composition	conventional cell volume (experimental) [Å³]
Ge2Sb2Te5 (alloy, P-3m1, Z = 1)	266.5
Ra (bcc, Im-3m, 2 atoms per cell)	136.6
FePSe3 (R-3, hexagonal axes, Z = 6, 295 K, powder X-ray diffraction)	671.3
TiC (NaCl type, Fm-3m, 8 atoms per cell, 298 K)	81.01
Sr2ScO3Cl (P4/nmm, 14 atoms per cell, single crystal, X-ray diffraction)	235
NbH4C2Br4O2 (Pca21, 104 atoms per cell, 296 K, diffraction)	1841
Ca (Fm-3m, 4 atoms per cell, 298 K, diffraction)	175.7
GdCo4B4 (P42/nmc, Z = 2, 298 K)	179.3
NaCuPO4 (P21/c, Z = 4, 297 K, diffraction)	305.7
Mn (α-Mn, I-43m, 58 atoms per cell)	710.2
Fe6W6C (Fd-3m, Z = 8, diffraction)	1306
Ta2CrO6 (P42/mnm, Z = 2, diffraction)	209.5